Simulation summary

formula	space group	system	measured	method	remark	result
Sn₄Pt₂Ir	R3̄m	tin-119 Mössbauer spectra	-	r2SCAN	-	average isomer shift relative to CaSnO₃ or SnO₂ 1.86 mm/s
MgIn9	R-3m	-	-	r²SCAN+rVV10	-	volume 25.2 Å³ per atom
Rh₄GaLiO₈	F4̄3m	-	-	r2SCAN	-	EFG Vzz (Li) 0.00 ×10²¹ V/m²; EFG Vzz (Ga) 0.00 ×10²¹ V/m²; EFG Vzz (Rh) -2.80 ×10²¹ V/m²; Rh-site field-gradient asymmetry parameter 0.00
GaZnCuRh	Pmmm	-	-	r2SCAN	-	closest Cu–Zn contact distance 2.59 Å; closest Rh–Ga contact distance 2.59 Å
Pd₄NbMg₃	P4/mmm	-	-	r2SCAN	-	N_4d(EF) of Nb in states/(eV·Nb atom) 1.31; N_4d(EF) of Pd in states/(eV·Pd atom) 0.15
MgZnTeSe	R3m	Mg vacancy, in the growth that favours it most	-	r²SCAN+rVV10 with HSE06 band edges	further charges may be stable	formation energy at the VBM for charge state +2 2.38 eV; formation energy at the VBM for charge state -1 2.42 eV; formation energy at the VBM for charge state -2 3.34 eV
SrHg2Al2	I4/mmm	-	-	PBEsol	-	bulk elastic modulus 63 GPa
ordered Ba₀.₅Sr₀.₅MgSn	P3̄m1	-	-	r2SCAN	-	EFG Vzz (Sn) 0.36 ×10²¹ V/m²; Sn-site field-gradient asymmetry parameter 0.00
CdMg2ZnS4	P3m1	P3m1 order with 10% unlike pairs	-	B3PW91	doubtful: it includes the strain energy of another functional's geometry	ΔE relative to the P3m1 ordered structure (20% unlike pairs) 0.765 meV per atom
Au₂NiSc₈	C2/m	-	-	r2SCAN	-	N_3d(EF) of Sc in states/(eV·Sc atom) 0.48; N_3d(EF) of Ni in states/(eV·Ni atom) 0.29; N_5d(EF) of Au in states/(eV·Au atom) 0.043
TiGe₂O₆	C2/c	-	-	r2SCAN	-	46 component of the elastic stiffness tensor in Voigt notation -4.2 GPa
C₄H₁₀O	P1	-	a = 5.101, b = 5.531, c = 9.032 Å (110 K, powder X-ray diffraction, on the paper's own axes)	rVV10	-	cell parameter a 4.989 Å; density 1.106 g/cm³; mean distance to the closest neighbouring atom 1.087 Å; minimum first-shell coordination distance d_min of C 1.098 Å; d_max from C to its first coordination shell 1.106 Å